According to r2SCAN, Ag2Be2F7 (#12) has an electron density of states mass of 14 m_e, an effective density of conduction states at 300 K of 1.3e+21 per cm³, a distance to the next conduction band of its spin of 3.49 eV, a hole mass of 8.6 m_e, a hole density of states mass of 15 m_e and an effective density of valence states at 300 K of 1.5e+21 per cm³. At the r2SCAN level, LaPdAu2 (#59) shows a calculated band gap of 0.00 eV. At the PBEsol level, MgCdZnSeS2 (#5) shows a volume of 23.2 Å³ per atom. According to r2SCAN, Ti2C (Pnma) has a colour CIELAB (L*) of 69, a colour CIELAB (a*) of 3, a colour CIELAB (b*) of -3 and a colour CIELAB (C*) of 4. At the r2SCAN+U and HSE06 level, Ag6NiF8 (#148) shows a highest polar longitudinal frequency of 425 cm-1. At the r2SCAN+SOC level, C4H8Cl4N3O2P3 (#9) shows a valence spin splitting of 0.00 meV and a conduction spin splitting of 1 meV. According to r2SCAN+SOC, the point defect Hf_Zr (next to 8 In and 4 Zr) in Zr4AuIn3 (#123) (site fraction 1/16) has a density of states within about 0.4 eV of the Fermi level of 0.625 states/eV per atom. At the SG4 level, NbPt2 (#227) (lattice fixed to that of NbCo2) shows a density of states within about 0.2 eV of the Fermi level of 0.728 states/eV per atom. According to r2SCAN, Mg8Zn3Ga2 (Cmmm) has a states at the Fermi level per eV per atom of its element (Zn 3d) of 0.004, a states at the Fermi level per eV per atom of its element (Ga 4s) of 0.037 and a states at the Fermi level per eV per atom of its element (Ga 4p) of 0.83. At the r2SCAN level, Sc2RuZn3 (#194) shows a quadrupole coupling size (Ru) of 59.2 MHz, a highest NQR line (Ru) of 17.8 MHz, a field gradient Vzz (Zn) of -4.45 ×10²¹ V/m², a field gradient's asymmetry (Zn) of 0.66, a quadrupole coupling size (Zn) of 13.1 MHz and a highest NQR line (Zn) of 3.67 MHz. According to r2SCAN, ScHf2Ni4Si4 (#71) has an interband ε2 (0.5 eV) of 31, an interband ε2 (0.75 eV) of 25, an interband ε2 (1 eV) of 22, an interband ε2 (1.25 eV) of 24, an interband ε2 (1.5 eV) of 22 and an interband ε2 (2 eV) of 20. Experiment gives MgGeO3 (R-3) a linear thermal expansion coefficient of 7.77 10⁻⁶/K (333 K, X-ray powder diffraction). At the r2SCAN level, clinoenstatite-type MgGeO3 shows a mean linear thermal expansion (100 K) of 2.6 ppm/K, a mean linear thermal expansion (200 K) of 6.1 ppm/K, a mean linear thermal expansion (300 K) of 8.0 ppm/K, a mean linear thermal expansion (400 K) of 9.0 ppm/K, a mean linear thermal expansion (500 K) of 9.5 ppm/K and a mean linear thermal expansion (700 K) of 10.1 ppm/K. At the r2SCAN level, Nb2Fe3Zn (R-3m) shows an electrons per atom (filled shells, Nb 4d) of 4.5, a band centre from the Fermi level (filled shells, Nb 4d) of -2.16 eV, an electrons per atom (filled shells, Fe 3d) of 6.8, a band centre from the Fermi level (filled shells, Fe 3d) of -2.60 eV, an electrons per atom (filled shells, Zn 3d) of 9.9 and a band centre from the Fermi level (filled shells, Zn 3d) of -7.43 eV. At the r2SCAN level, Zr9In2Sn (#123) shows a states at Fermi level with spin-orbit coupling of 0.63 per eV per atom. According to r2SCAN+rVV10 shifted to the HSE06 gap, K4Y3PuSe8 (R-3m) has a refractive index at long wavelengths of 2.20, an electronic permittivity of 4.83, a refractive index at 589 nm of 2.31, a birefringence at long wavelengths of 0.136, a birefringence at 589 nm of 0.195 and an onset of direct absorption at 1 per μm of 2.53 eV. According to r2SCAN+rVV10 shifted to the HSE06 gap, C15H10Cl2N4O2 (#2) has a refractive index at 589 nm (at 40° from b) of 1.64, a refractive index at 589 nm (at 43° from a) of 1.98 and a refractive index at 589 nm (at 22° from c) of 1.99.